DFT results

In experiments on FeSe2 (Pnnm), the bulk modulus is 114.1 GPa (marcasite-type orthorhombic, single crystal, 300 K, single-crystal X-ray microdiffraction in diamond anvil cell). With GGA-PBE, we obtain for marcasite-type FeSe2 (Pnnm) a bulk modulus B<sub>0</sub> of 119 GPa. With r²SCAN, we obtain for In<sub>3</sub>La (Pm-3m, No. 221) (remark: without LO-TO splitting) a maximum zone-center phonon frequency (no LO-TO splitting) of 142 1/cm.